Calculated properties

According to r2SCAN meta-GGA, Sr21In8Pb7 in Fm-3m (remark: metallic, and in good metals electrons carry most of the heat) has a B/G of 1.71, a P-wave velocity V_P of 3.19 km/s, a sound velocity v_T (shear mode) of 1.83 km/s, a mean sound speed of 2.03 km/s, a Debye temp. of 180 K and a minimum lattice thermal conductivity κ_min of 0.34 W/m·K.
According to r2SCAN meta-GGA, NbAuZn in I4mm (remark: metallic, and in good metals electrons carry most of the heat) has a B/G of 2.45, a P-wave velocity V_P of 4.54 km/s, a sound velocity v_T (shear mode) of 2.34 km/s, a mean sound speed of 2.62 km/s, a Debye temp. of 307 K and a minimum lattice thermal conductivity κ_min of 0.80 W/m·K.
At the r2SCAN meta-GGA level, Sc4Pd2CuAu in R-3m (remark: metallic, and in good metals electrons carry most of the heat) shows a B/G of 3.21, a P-wave velocity V_P of 4.60 km/s, a sound velocity v_T (shear mode) of 2.16 km/s, a mean sound speed of 2.43 km/s, a Debye temp. of 276 K and a minimum lattice thermal conductivity κ_min of 0.72 W/m·K.
At the r2SCAN+rVV10 level, C6H6CuN2O4 in C2/c shows a B/G of 2.31, a P-wave velocity V_P of 4.84 km/s, a sound velocity v_T (shear mode) of 2.53 km/s, a mean sound speed of 2.84 km/s, a Debye temp. of 399 K and a minimum lattice thermal conductivity κ_min of 1.2 W/m·K.
According to r2SCAN meta-GGA, Ca3Ni4Ge4 in I-43m (remark: metallic, and in good metals electrons carry most of the heat) has a B/G of 2.18, a P-wave velocity V_P of 5.28 km/s, a sound velocity v_T (shear mode) of 2.82 km/s, a mean sound speed of 3.15 km/s, a Debye temp. of 360 K and a minimum lattice thermal conductivity κ_min of 0.90 W/m·K.
According to r2SCAN+rVV10, Ba2ScGaS5 in Cmc2_1 has a B/G of 1.90, a P-wave velocity V_P of 4.55 km/s, a sound velocity v_T (shear mode) of 2.53 km/s, a mean sound speed of 2.82 km/s, a Debye temp. of 288 K and a minimum lattice thermal conductivity κ_min of 0.63 W/m·K.
According to r2SCAN+rVV10, InSn4Te5 in R-3m (remark: metallic, and in good metals electrons carry most of the heat) has a B/G of 1.90, a P-wave velocity V_P of 3.48 km/s, a sound velocity v_T (shear mode) of 1.94 km/s, a mean sound speed of 2.16 km/s, a Debye temp. of 204 K and a minimum lattice thermal conductivity κ_min of 0.41 W/m·K.
According to r2SCAN meta-GGA, CaRhGe in P4/nmm (remark: metallic, and in good metals electrons carry most of the heat) has a B/G of 1.59, a P-wave velocity V_P of 4.82 km/s, a sound velocity v_T (shear mode) of 2.82 km/s, a mean sound speed of 3.12 km/s, a Debye temp. of 342 K and a minimum lattice thermal conductivity κ_min of 0.78 W/m·K.
According to r2SCAN+rVV10, KBaTaS4 in P2_1/m has a B/G of 2.24, a P-wave velocity V_P of 2.88 km/s, a sound velocity v_T (shear mode) of 1.52 km/s, a mean sound speed of 1.70 km/s, a Debye temp. of 164 K and a minimum lattice thermal conductivity κ_min of 0.35 W/m·K.
At the r2SCAN meta-GGA level, Sc9ZrAl2 in P4/mmm (remark: metallic, and in good metals electrons carry most of the heat) shows a B/G of 1.80, a P-wave velocity V_P of 5.75 km/s, a sound velocity v_T (shear mode) of 3.25 km/s, a mean sound speed of 3.61 km/s, a Debye temp. of 380 K and a minimum lattice thermal conductivity κ_min of 0.85 W/m·K.
According to r2SCAN meta-GGA, Fe3Ir in P4/mmm (remark: metallic, and in good metals electrons carry most of the heat) has a B/G of 2.10, a P-wave velocity V_P of 5.52 km/s, a sound velocity v_T (shear mode) of 2.98 km/s, a mean sound speed of 3.32 km/s, a Debye temp. of 424 K and a minimum lattice thermal conductivity κ_min of 1.2 W/m·K.
According to r2SCAN meta-GGA, InAlS2 in I4/mcm has a B/G of 1.46, a P-wave velocity V_P of 4.56 km/s, a sound velocity v_T (shear mode) of 2.73 km/s, a mean sound speed of 3.02 km/s, a Debye temp. of 317 K and a minimum lattice thermal conductivity κ_min of 0.69 W/m·K.
At the r2SCAN meta-GGA level, La2MnIr4P3 in P-4m2 (remark: metallic, and in good metals electrons carry most of the heat) shows a B/G of 2.17, a P-wave velocity V_P of 5.01 km/s, a sound velocity v_T (shear mode) of 2.68 km/s, a mean sound speed of 2.99 km/s, a Debye temp. of 345 K and a minimum lattice thermal conductivity κ_min of 0.87 W/m·K.
At the r2SCAN meta-GGA level, ordered Sn0.5Ge0.5 in P6_3mc (remark: metallic, and in good metals electrons carry most of the heat) shows a B/G of 1.50, a P-wave velocity V_P of 4.32 km/s, a sound velocity v_T (shear mode) of 2.56 km/s, a mean sound speed of 2.84 km/s, a Debye temp. of 276 K and a minimum lattice thermal conductivity κ_min of 0.56 W/m·K.
At the r2SCAN+rVV10 level, Ba4Bi2N in I4/mmm (remark: metallic, and in good metals electrons carry most of the heat) shows a B/G of 2.09, a P-wave velocity V_P of 3.04 km/s, a sound velocity v_T (shear mode) of 1.65 km/s, a mean sound speed of 1.84 km/s, a Debye temp. of 164 K and a minimum lattice thermal conductivity κ_min of 0.32 W/m·K.
According to r2SCAN+U, SrTi4O8 in C2/m has a B/G of 1.67, a P-wave velocity V_P of 6.63 km/s, a sound velocity v_T (shear mode) of 3.82 km/s, a mean sound speed of 4.24 km/s, a Debye temp. of 520 K and a minimum lattice thermal conductivity κ_min of 1.3 W/m·K.
At the r2SCAN meta-GGA level, SrPd6Si4 in P-6m2 (remark: metallic, and in good metals electrons carry most of the heat) shows a B/G of 3.23, a P-wave velocity V_P of 5.19 km/s, a sound velocity v_T (shear mode) of 2.43 km/s, a mean sound speed of 2.74 km/s, a Debye temp. of 325 K and a minimum lattice thermal conductivity κ_min of 0.89 W/m·K.
According to r2SCAN meta-GGA, Ca2IrCuAl4 in Amm2 (remark: metallic, and in good metals electrons carry most of the heat) has a B/G of 1.38, a P-wave velocity V_P of 5.14 km/s, a sound velocity v_T (shear mode) of 3.12 km/s, a mean sound speed of 3.45 km/s, a Debye temp. of 382 K and a minimum lattice thermal conductivity κ_min of 0.87 W/m·K.
At the r2SCAN meta-GGA level, Co5Si in Cmmm (remark: metallic, and in good metals electrons carry most of the heat) shows a B/G of 2.44, a P-wave velocity V_P of 5.86 km/s, a sound velocity v_T (shear mode) of 3.02 km/s, a mean sound speed of 3.38 km/s, a Debye temp. of 454 K and a minimum lattice thermal conductivity κ_min of 1.3 W/m·K.
At the r2SCAN meta-GGA level, Nb2O5 in P2_12_12_1 shows a B/G of 1.39, a P-wave velocity V_P of 5.06 km/s, a sound velocity v_T (shear mode) of 3.06 km/s, a mean sound speed of 3.39 km/s, a Debye temp. of 412 K and a minimum lattice thermal conductivity κ_min of 1.0 W/m·K.
At the r2SCAN+U level, LiTi2O4 in C2/m shows a B/G of 2.22, a P-wave velocity V_P of 8.13 km/s, a sound velocity v_T (shear mode) of 4.31 km/s, a mean sound speed of 4.82 km/s, a Debye temp. of 650 K and a minimum lattice thermal conductivity κ_min of 1.9 W/m·K. Experimentally, LiTi2O4 (normal spinel, Fd-3m) has a Debye temperature of 700 K (ceramic, 0 K, calorimetric, heat-pulse calorimetry).
At the r2SCAN meta-GGA level, Sc2HfRh3 in Cmmm (remark: metallic, and in good metals electrons carry most of the heat) shows a B/G of 6.00, a P-wave velocity V_P of 4.46 km/s, a sound velocity v_T (shear mode) of 1.65 km/s, a mean sound speed of 1.87 km/s, a Debye temp. of 217 K and a minimum lattice thermal conductivity κ_min of 0.66 W/m·K.
According to r2SCAN meta-GGA, Au2InSb in Pm (remark: metallic, and in good metals electrons carry most of the heat) has a B/G of 3.76, a P-wave velocity V_P of 3.01 km/s, a sound velocity v_T (shear mode) of 1.33 km/s, a mean sound speed of 1.51 km/s, a Debye temp. of 160 K and a minimum lattice thermal conductivity κ_min of 0.40 W/m·K.
According to r2SCAN meta-GGA, Y2NiPdC in P4/mmm (remark: metallic, and in good metals electrons carry most of the heat) has a B/G of 2.16, a P-wave velocity V_P of 5.38 km/s, a sound velocity v_T (shear mode) of 2.88 km/s, a mean sound speed of 3.22 km/s, a Debye temp. of 367 K and a minimum lattice thermal conductivity κ_min of 0.91 W/m·K.